WFeB in Pnma was studied in r2SCAN, where its maximum on-site magnetic moment equals 2.00 Bohr magnetons, its volume magnetization μ$_{0M}$ equals 0.00 T, its absolute DOS spin polarization at E$_F$ equals 0.00 % and its E(lowest non-FM order) − E(FM) equals -65 meV per magnetic atom. In the lab, WFeB (Pnma) shows an ordered moment of 0.8 μB (for Fe, 8 K, neutron powder diffraction).